First-principles data

Compound & Space group & Case & Theory & Result & observed \\
\hline
monoclinic Tl$_{2}$Hg$_{3}$Se$_{4}$ & C2/c & - & r²SCAN+SOC & theoretical widest band gap in the vicinity of the Fermi level 1.466 eV; theoretical electronic gap between occupied and empty levels 1.466 eV & optical gap = 1.57 eV (at an unstated temperature) \\
monoclinic Sr$_{5}$CaTe$_{6}$ & C2/m & temp. 600 K & r²SCAN+rVV10 & cubic force at classical thermal amplitudes (% of harmonic) 28; percent of heat-carrying phonon scattering due to four-phonon processes 19 & - \\
CaHCl(001) (P4/nmm) on SnSe(010) (Cmcm) & - & - & r²SCAN+rVV10 & interfacial work of separation 0.25 J m⁻²; shortest interatomic distance across the interface 3.42 angstrom; interface dipole barrier -0.11 eV & - \\
hexagonal Cs$_{6}$GaSb$_{3}$ & P6$_{3}$/mmc & - & HSE06+D3 & average volume per atom 41.5 Å³ per atom & Cs6GaSb3 (P21/m): volume = 44.01 Å³/atom (diffraction) \\